{"formula": "BaAu4In4", "sg": "P42/nmc, tetragonal", "xc": "DFT (r2SCAN)", "electron occupation of the 5p subshell per indium atom": 2.3, "barycentre of the filled part of the In 5p band referenced to the Fermi energy [eV]": -3.24}
{"formula": "Ba2YbSbO6", "sg": "Fm-3m", "measured": "volume = 14.65 Å³/atom (diffraction)", "xc": "DFT (r2SCAN)", "volume per atom [Å³/atom]": 14.7}